formula; theory; local spin moment on Ir [μ_B]; measured
honeycomb Li2IrO3; GGA-PBE; 0.00; ordered moment = 0.4 μB (for Ir, 5.9 K, neutron powder diffraction)